First-principles data

beta-Cl2O3SeZn2; r2SCAN+D4; theoretical band gap: 4.64 eV
STaTl8 [No. 164]; r2SCAN+rVV10; theoretical band gap: 0.00 eV
AlB3N4 [No. 215], +1.12% shear strain between [110] and [001]; GW (G₀W₀@PBE); theoretical band gap: 5.06 eV
MgCu2 [Fd-3m]; PW91; theoretical band gap: 0.00 eV; vs observed: band gap 0 eV (a metal, no gap)
BiSbTe3 [No. 160], atomically thin sheet, 1 layer; PBE+D3; theoretical band gap: 0.83 eV
Al5Mo2Rh [No. 123]; DFT-PBEsol; theoretical band gap: 0.00 eV
Li5LuS4 [P-42m]; DFT-HSE06; theoretical band gap: 4.19 eV
fluorite-type mercury(II) fluoride, -0.8% uniaxial strain along [111]; HSE06@PBE; theoretical band gap: 2.94 eV
O2RbSb [No. 15]; DFT-HSE06; theoretical band gap: 3.22 eV
antiperovskite Lu3InN [Pm-3m]; DFT-PBE; theoretical band gap: 0.00 eV
In2Na [No. 227]; revPBE+D3(BJ); theoretical band gap: 0.00 eV
AsPSiZn [No. 24]; r2SCANh; theoretical band gap: 1.89 eV
Co2O5Sr2 [No. 38]; DFT-HSE06; theoretical band gap: 1.74 eV
Cl3Li [No. 62]; DFT-r2SCAN; theoretical band gap: 2.57 eV
BaH6IrTl [No. 216]; G0W0 with spin-orbit coupling; theoretical band gap: 3.23 eV
Hg2AsI [R3m], (11-20) surface, 6.7 Å film; DFT (LDA); theoretical band gap: 1.48 eV
LuO8Ta2Y [No. 5]; PBE0; theoretical band gap: 6.53 eV
aluminum nitride (AlN), -2.25% biaxial strain in the (0001) plane; DFT-r2SCAN; theoretical band gap: 5.05 eV; vs observed: unstrained AlN (wurtzite, P63mc): band gap 6.2 eV (298 K)
Sr2SnRuO6 [P4/mmm]; DFT-HSE06; theoretical band gap: 0.00 eV
Hf5Ir4Ni [No. 63]; DFT-r2SCAN; theoretical band gap: 0.00 eV
1T-tin(IV) sulfide, +2% biaxial strain in the (0001) plane, other dimensions held; HSEsol; theoretical band gap: 1.88 eV; vs observed: unstrained SnS2 (P-3m1): band gap 2.28 eV (single crystal, XPS and inverse photoemission)
low cristobalite (silicon dioxide); DFT-r2SCAN; theoretical band gap: 6.21 eV; vs observed: SiO2 (quartz, P3121): band gap 9.0 eV (approximate)
Sc2Si [No. 194]; DFT-PBEsol; theoretical band gap: 0.00 eV
Ba5C12N12O12Sr [No. 146]; r2SCAN+rVV10; theoretical band gap: 5.03 eV
Na5(CN2)2(N3) [I4/mmm]; r2SCAN+rVV10; theoretical band gap: 3.24 eV
AlBaGeH [No. 156], -1% biaxial strain in the (0001) plane; DFT-r2SCAN; theoretical band gap: 1.01 eV
Ag2FeO3 [No. 12]; r2SCAN+U; theoretical band gap: 0.30 eV
FO5PSn3 [No. 143]; DFT-HSE06; theoretical band gap: 3.14 eV; vs observed: FO5PSn3 (P21/c): band gap 3.62 eV (powder, 295 K, diffuse reflectance)
AgBiSeBr2 [Cmc21]; HSE06+D3; theoretical band gap: 1.41 eV
Rb2SrP4O12 [I-4]; DFT-HSE06; theoretical band gap: 7.47 eV
TlBaBiCl6 [P3]; r2SCAN+rVV10; theoretical band gap: 3.30 eV
dicopper tin trisulfide (Cu2SnS3) [No. 1]; r2SCAN+rVV10; theoretical band gap: 0.00 eV